First-principles data

orthorhombic Ca₃SiO in Imma, [010] axis strained uniaxially by -1.2%; ωB97X; computed electronic band gap 3.97 eV; vs observed: unstrained Ca3SiO (Imma): band gap 0.87 eV (powder, diffuse reflectance)
SrPd4Ga6 in P-6m2; r²SCAN; computed electronic band gap 0.00 eV
rhombohedral Ba₃La₃ScSe₈ in R3̄m; HSE06; computed electronic band gap 0.00 eV
MgCd3O4 in P-4m2; GGA-PBEsol; computed electronic band gap 0.16 eV
orthorhombic Au₂Ag₃ in Fdd2, (100) facet, 9.7 Å thick film; HSEsol; computed electronic band gap 0.00 eV
CdIBr2 in P-1; HSE06; computed electronic band gap 1.81 eV
CdCo3Al2 in P4/mmm; HISS; computed electronic band gap 0.00 eV
orthorhombic CoPt₂Ni in Pmm2, (110) facet, 4.3 Å thick film; HSEsol; computed electronic band gap 0.00 eV
rock-salt gallium nitride in Fm3̄m, (111) in-plane biaxial strain of -3%, no out-of-plane cell relaxation; DSH; computed electronic band gap 2.86 eV; vs observed: unstrained GaN (wurtzite, P63mc): band gap 3.44 eV (300 K)
tetragonal Zr₃SiO₈ in I4̄2m; GW (G0W0 from r²SCAN); computed electronic band gap 6.15 eV
rhombohedral RhPd₂Cu in R3m; r²SCAN; computed electronic band gap 0.00 eV
tetragonal ScZrAl₂ in P4/mmm; r²SCAN; computed electronic band gap 0.00 eV